| formula | symmetry | case | theory | remark | result | observed |
|---|---|---|---|---|---|---|
| Cs2Ag2ZrTe4 | C222 | - | HSE06 | - | volume 38.0 Å³ per atom | volume 35.74 Å³/atom (diffraction) |
| Cu(NO3)2 | Cmce | - | r2SCAN+rVV10 | - | magnetic moment 0.00 μB per atom | - |
| NbSn13 | P4/m, no. 83 | - | PBEsol | - | density 7.20 g/cm³; states at Fermi level 0.54 per eV per atom | - |
| beta-MnO2 | - | start: r²SCAN | G0W0 from r2SCAN | - | splitting of the conduction edge between the spins by G0W0 from r2SCAN 0.00 eV; splitting of the valence edge between the spins by G0W0 from r2SCAN 0.00 eV | - |
| AuCu3-type YIn3 | Pm-3m, no. 221 | -3% biaxial strain parallel to (001) | LDA | doubtful | mean Fermi velocity 6.829 10⁵ m/s | - |
| Cs2CuPaS4 | Fddd | - | r2SCAN+rVV10 | - | volume 33.4 Å³ per atom | - |
| 2H-WTe2 | P63/mmc, no. 194 | freestanding sheet, layer count 3 | LDA | - | cleavage energy 0.36 J/m² | - |
| CuMgAsSe4 | I-4, no. 82 | - | r2SCAN+rVV10 | - | volume 23.8 Å³ per atom | - |
| Li8As2Te | Immm, no. 71 | - | r²SCAN | - | volume 16.5 Å³ per atom | - |
| NaSr2AuO4 | P4/mmm, no. 123 | temperature: 300 | r²SCAN | - | lattice thermal conductivity in its best direction at 300 K by the Boltzmann equation in r2SCAN 4.73 W/(m K); lattice thermal conductivity in its worst direction at 300 K by the Boltzmann equation in r2SCAN 3.99 W/(m K); ratio of the best direction's lattice thermal conductivity to the worst's at 300 K by the Boltzmann equation in r2SCAN 1.18; mean lattice thermal conductivity with one isotope of each element at 300 K by the Boltzmann equation in r2SCAN 4.25 W/(m K); mean width of the phonons, as a share of their frequency, in r2SCAN at 300 K 3.6 %; free path beyond which half of the heat is carried at 300 K by the Boltzmann equation in r2SCAN 10.9 nm | - |
| Li2MnSe2 | Fdd2 | - | r2SCAN+rVV10 | - | magnetic moment 0.00 μB per atom | - |
| Ba12Ho7AlO24 | R-3, no. 148 | - | HSE06 | - | density 7.06 g/cm³; energy above competing phases 33 meV/atom | - |
| Cr3Si-type Nb3Al | - | - | r²SCAN | - | formation energy -0.22 eV per atom | formation enthalpy -77 kJ/mol (powder, 298 K, Knudsen effusion vapour pressure) |
| NaAgSi | F-43m, no. 216 | - | r²SCAN | - | density 4.25 g/cm³; energy above competing phases 411 meV/atom; cohesive energy 2.52 eV/atom; states at Fermi level 0.53 per eV per atom | - |
| Cu3Au-type ZrIr3 | - | - | PBEsol | - | bulk modulus 298 GPa | - |
| BaPd2GeAs | I4/mmm, no. 139 | - | r²SCAN | - | density 7.84 g/cm³; energy above competing phases 53 meV/atom; cohesive energy 4.18 eV/atom; states at Fermi level 0.38 per eV per atom | - |